DFT results

TASK predicts that CsCl₂ (space group I4/mmm, No. 139) (-0.5% [100] uniaxial strain) has a calculated smallest direct gap of 2.887 eV.
evGW@r2SCAN predicts that Al₄NP₂As (space group P-4m2, No. 115) has a calculated smallest direct gap of 2.062 eV.
GW (G0W0 from HSE06) gives ZrSeTe (space group I2₁2₁2₁, No. 24) (+0.5% [010] uniaxial strain) a calculated smallest direct gap of 2.667 eV and a median photon energy hν for optical transitions of 5.068 eV.
DFT (LDA) gives Rb₂Li₂PbO₄(010) (space group C2/m, No. 12) (slab thickness = 6.9 Å) a calculated smallest direct gap of 0.751 eV.
hybrid DFT (HSE06) gives HgBe₇S₅Se₃ (space group P3m1, No. 156) a calculated smallest direct gap of 2.126 eV and an orientationally averaged effective hole mass (harmonic average) of 0.713 m0.
hybrid DFT (HSE06) gives ordered Mg₀.₂₅Zn₀.₇₅Te (space group P3m1, No. 156) a calculated smallest direct gap of 2.263 eV. Measurements on Mg0.25Zn0.75Te (alloy, F-43m) find a band gap of 2.4 eV (UV-vis-NIR transmittance).
hybrid DFT (HSE06) predicts that Y₃GaO₆ (space group Cmc2₁, No. 36) (+0.8% [100] uniaxial strain) has a calculated smallest direct gap of 5.543 eV, an E_strain of 0.910 meV/atom and a uniaxial normal stress (compression negative) of 1.869 GPa. In experiments on unstrained Y3GaO6 (Cmc21), the band gap is 5.49 eV (powder, UV-visible absorption).
HISS predicts that Cu2SnSiS4 (space group I-42m) has a calculated smallest direct gap of 2.253 eV and an orientationally averaged effective hole mass (harmonic average) of 0.411 m0.
vdW-DF-cx predicts that Sn2PtS6 (space group C2/m) (-0.5% biaxial strain in the (001) plane) has a calculated smallest direct gap of 1.577 eV.
PBE0 gives PbLaAgSe₃ (space group P2₁/m, No. 11) a calculated smallest direct gap of 2.699 eV and a median photon energy hν for optical transitions of 5.304 eV.
r2SCAN+D3(BJ) gives TiSn₂S₃Se₃ (space group R3, No. 146) (+2% [11-20] uniaxial strain) a calculated smallest direct gap of 0.725 eV.
TPSSh gives AuH₄WNTe₄ (space group I-4, No. 82) a calculated smallest direct gap of 1.337 eV.
DFT (r2SCAN) gives Pb₂CdSe₂Te(010) (space group Immm, No. 71) (slab thickness = 6.1 Å) a calculated smallest direct gap of 0.971 eV.
hybrid DFT (HSE06) gives In2AlGaS4 (space group Cm) (+0.5% biaxial strain in the (010) plane) a calculated smallest direct gap of 2.107 eV.
LAK gives Sr₂CaPbTe₄ (space group P2/m, No. 10) a calculated smallest direct gap of 2.627 eV.
vdW-DF2 gives Si (silicon) (space group C2/m, No. 12) (-1% [100] uniaxial strain) a calculated smallest direct gap of 0.786 eV. When unstrained Si (Fd-3m) is measured, the smallest direct gap is 3.4 eV (300 K).
TM gives Ga5PAs4 (space group I-4m2) (-1.6% biaxial strain in the (001) plane) (remark: doubtful: the cell may not be fully relaxed) a calculated smallest direct gap of 1.171 eV. In the lab, unstrained GaP0.2As0.8 (alloy, F-43m) shows a band gap of 1.65 eV (300 K, direct, electroreflectance).
DFT (LDA) predicts that C2Cl4N3P (space group Cmcm) (at 0.5 GPa) has a calculated smallest direct gap of 3.067 eV.
DFT (r2SCAN) predicts that beta-bismuth tetratitanate (+1% [010] uniaxial strain) has a calculated smallest direct gap of 2.883 eV.
r2SCAN+D4 predicts that ordered In₀.₆Ga₀.₄P (space group Imm2, No. 44) has a calculated smallest direct gap of 1.313 eV.
rVV10 predicts that C₇H₈Se (space group P2₁, No. 4) has a calculated smallest direct gap of 2.919 eV.
ωB97X predicts that LiInO2 (space group R-3m) has a calculated smallest direct gap of 7.989 eV.
B1WC gives CdHg₂Zn₂Se₅ (space group R3m, No. 160) a calculated smallest direct gap of 0.590 eV.
evGW0@PBEsol predicts that BaCaAsH (space group P6₃mc, No. 186) (with the lattice vectors of BaCaPH) has a calculated smallest direct gap of 2.719 eV.